With r²SCAN, we obtain for UCuPO (P4/nmm) a hole eff. mass (ab plane) of 1.2 mₑ. Calculations on Mn2Ga5 (P4/mbm) with r²SCAN + spin-orbit coupling yield a total spin magnetisation (μ₀M_spin) of 0.58 T. Experiment gives Mn2Ga5 (P4/mbm) a saturation moment per atom of 0.3871 μB (magnetisation measurement).